Calculated properties

| Crystal | Symmetry | System | experimental value | Theory | Remark | Result |
|---|---|---|---|---|---|---|
| CO2-III | Cmce | at 6 GPa | - | PBEsol+D3(BJ) | - | calculated smallest direct gap 7.363 eV |
| rhombohedral Bi2Se2Te | R3m | free-standing 2D crystal, 1 monolayer | bulk Bi2Se2Te (alloy, R-3m): band gap 0.25 eV (ARPES at 10-80 K) | GW (G₀W₀@PBEsol) | - | calculated smallest direct gap 1.762 eV |
| cubic MgZrCoIn | F-43m | - | - | rev-vdW-DF2+SOC | - | calculated smallest direct gap 0.920 eV |
| triclinic ordered Hf0.125Ti0.875O2 | P1 | ε_[001] = -1%, uniaxial | - | HSEsol | - | calculated smallest direct gap 3.843 eV |
| α-CaF2 | - | ε_[110] = +1%, uniaxial | unstrained CaF2 (Fm-3m): smallest direct gap 12.1 eV (far-UV reflectance) | HSE | - | calculated smallest direct gap 9.673 eV |
| TlCdRhI6 | P312 | - | - | r2SCANh | - | calculated smallest direct gap 2.132 eV |
| orthorhombic MgAl2O4 | Cmcm | - | - | HSE | - | calculated smallest direct gap 7.176 eV |
| rhombohedral Ba3Ca3Bi2SbH3 | R32 | under 4 GPa | - | TASK | - | calculated smallest direct gap 1.532 eV |
| Ca2Al2Se5 | P-3m1 | - | - | PBEsol+D3(BJ) | - | calculated smallest direct gap 0.854 eV |
| trigonal NaLi2AcP2 | P-3m1 | - | - | GGA-PBEsol | - | calculated smallest direct gap 1.110 eV |
| Rb5Cl4I | I4/mmm | (110) surface, 10.1 Å film | - | SG4 | - | calculated smallest direct gap 4.203 eV |
| trigonal RhTeBr | P3m1 | free-standing 2D crystal, 2L | - | GW (G₀W₀@r2SCAN) | - | calculated smallest direct gap 1.861 eV |
| triclinic C26H8Br2F14N2O4 | P-1 | - | - | LDA | - | calculated smallest direct gap 1.702 eV |
| tetragonal Sn5SSe3Te | I4mm | under 1 GPa | - | r²SCAN | doubtful: the gap is so narrow that the bands may be crossed or inverted | calculated smallest direct gap 0.169 eV |
| K2NiF4-type Ca2SiO4 | I4/mmm | +4.5% shear strain between [001] and [100] | - | rev-vdW-DF2 | - | calculated smallest direct gap 5.123 eV |
| triclinic C7H7ClO4 | P-1 | - | - | HSE06+D3 | - | calculated smallest direct gap 3.940 eV |
| alpha-cristobalite SiO2 | P41212 | +3% shear strain between [001] and [110] | unstrained SiO2 (P42/mnm): optical gap 8.75 eV (single crystal, 290 K, optical absorption threshold) | HSE | - | calculated smallest direct gap 7.382 eV; hole mass (harmonic mean over directions) 1.671 m_e; energy relative to the unstrained cell 3.387 meV/atom; shear stress 2.374 GPa |
| rhombohedral Bi2S2Se | R-3m | +1.6% axial strain along [1-100] at fixed cross-section | - | HSE06+D3(BJ) | - | calculated smallest direct gap 1.213 eV; energy relative to the unstrained cell 2.015 meV/atom; uniaxial stress, positive in tension 1.554 GPa |
| InSbS2Se | P21/m | sheet, 2 layers | - | HSE06+D3 | - | calculated smallest direct gap 2.151 eV |
| monoclinic SnGeSi4 | Cm | - | - | HSE | - | calculated smallest direct gap 1.177 eV; hole mass (harmonic mean over directions) 0.178 m_e |
| orthorhombic C4H10N2O2 | Pnma | - | - | revPBE0 | - | calculated smallest direct gap 6.997 eV |
| Sc3SbIn2F14 | Imm2 | - | - | HSE | - | calculated smallest direct gap 5.115 eV; median energy of the optical transitions 9.319 eV |
| monoclinic Mo2S2SeTe | Cm | free-standing 2D crystal, 1 monolayer | - | HSE06+D3 | - | calculated smallest direct gap 1.949 eV |
| rhombohedral MgCN2 | R-3m | (11-20) biaxial strain, ε = +2% | - | GLLB-SC | - | calculated smallest direct gap 6.917 eV |
| MgLi2SnTe4 | I-4 | at 3 GPa | - | WC | - | calculated smallest direct gap 1.278 eV |
| tetragonal WO3 | P4/ncc | +1.2% uniaxial strain along [100] | unstrained WO3 (P21/c): smallest direct gap 3.5 eV (direct optical gap, photoelectrochemical) | B3LYP | - | calculated smallest direct gap 2.078 eV |
| perovskite KTaO3 | - | initial structure: P4mm | smallest direct gap 4.15 eV (295 K, spectroscopic ellipsometry) | LDA | - | calculated smallest direct gap 2.740 eV |
| rhombohedral BaS | R3m | - | BaS (NaCl type, Fm-3m): smallest direct gap 3.94 eV (single crystal, 2 K, direct gap at X point) | HSE | - | calculated smallest direct gap 3.495 eV |
| rhombohedral BaLi4P2 | R-3m | - | - | r²SCAN | - | calculated smallest direct gap 1.706 eV |
| SiC | Imm2 | at 10 GPa | SiC (3C, F-43m) at ambient pressure: smallest direct gap 6.0 eV (298 K) | evGW0@r2SCAN | - | calculated smallest direct gap 2.527 eV |
| alpha-cristobalite GeO2 | P4_12_12 | - | GeO2 (rutile, P42/mnm): band gap 4.68 eV | GGA-PBEsol | - | calculated smallest direct gap 3.388 eV |
| orthorhombic Sr2Cu2O5 | Pbam | ε_[100] = +1.2%, uniaxial | - | HSEsol | doubtful | calculated smallest direct gap 0.771 eV |